* CsCuK4O2S in No. 123: HISS+SOC V/N 28.1 Å³/atom
* AlCoMn2 in No. 216: r2SCAN V/N 12.4 Å³/atom
* PbPdPtYb in No. 123, SL with (m, n) = (2, 2): rVV10+SOC V/N 21.1 Å³/atom
* Mn3Ta2O8 in I41/a: r2SCAN+U V/N 12.0 Å³/atom [experiment: volume = 11.81 Å³/atom (100 K, diffraction)]
* spinel zinc rhodate: r2SCAN V/N 11.1 Å³/atom [experiment: volume = 11.12 Å³/atom (diffraction)]
* Br14Ga3In6 in No. 143: r2SCAN+rVV10 V/N 32.6 Å³/atom
* Fe4Al in I4/m: r2SCAN V/N 12.2 Å³/atom
* Ba3Mn2ZrO9 in P63/mmc: r2SCAN+U V/N 13.4 Å³/atom
* Li3Pt2Si in No. 141: r2SCAN V/N 13.0 Å³/atom
* ordered PtSe1.5Te0.5 in No. 156: r2SCAN+D3(BJ) V/N 21.7 Å³/atom
* BrI5LiNa2Y in No. 1: PET-OMat-S (machine-learned potential) V/N 38.6 Å³/atom
* LaNi2Zn10 in No. 69: r2SCAN V/N 15.1 Å³/atom
* Cu5La2Ni in No. 63: r2SCAN V/N 17.8 Å³/atom
* H6LuNaRu in No. 216: r2SCAN V/N 9.1 Å³/atom
* Co3CuSc2 in No. 166: r2SCAN V/N 14.0 Å³/atom
* thortveitite-type indium digermanate in No. 12: r2SCAN V/N 13.0 Å³/atom [experiment: volume = 12.73 Å³/atom (300 K, diffraction)]
* AlAs4B3 in No. 160, under 8 GPa: PBEsol V/N 14.6 Å³/atom
* Mg2CdZn2O5 in R3m: LDA V/N 12.2 Å³/atom
* Pt6YZn in No. 123: r2SCAN V/N 16.0 Å³/atom
* Cu3Si (tricopper silicide) in No. 221: PET-MAD-S 1.6 (machine-learned potential) V/N 11.7 Å³/atom
* CaMnPtSi2 in No. 119: r2SCAN V/N 17.2 Å³/atom
* post-aragonite strontium carbonate in No. 59: r2SCAN V/N 11.6 Å³/atom [experiment: SrCO3 (Pnma): volume = 12.76 Å³/atom (diffraction)]
* V2WCr6 in R-3: r2SCAN V/N 13.2 Å³/atom
* GeInTe2 in No. 123: PBEsol V/N 27.4 Å³/atom